DFT results

* SbO$_{2}$F (C2/c): r2SCAN mean atomic volume 13 Å3/atom
* Ga$_{3}$B$_{4}$P$_{7}$ (I$\bar{4}$m2), under 3 GPa: MACE-MPA-0 (machine-learned potential) mean atomic volume 14 Å3/atom
* Ag3CuAl6 (P3m1): EAM (force field) mean atomic volume 18 Å3/atom
* Y$_{6}$Pd$_{2}$Li$_{3}$Ag (I4mm): r2SCAN mean atomic volume 24 Å3/atom
* Al2In2PAsSb2 (Fmm2): MACE-MPA-0 (machine-learned potential) mean atomic volume 28 Å3/atom
* Tl$_{6}$TeO$_{6}$ (R$\bar{3}$): r2SCAN mean atomic volume 19 Å3/atom [experiment: volume = 19.02 Å³/atom (diffraction)]
* Ti$_{2}$N (R$\bar{3}$m): r2SCAN mean atomic volume 12 Å3/atom [experiment: Ti2N (I41/amd): volume = 12.58 Å³/atom (diffraction)]
* Fe$_{3}$Si (Fm$\bar{3}$m), -1.2% [001] uniaxial strain: PBEsol mean atomic volume 11 Å3/atom [experiment: unstrained Fe3Si (Fm-3m): volume = 11.24 Å³/atom (diffraction)]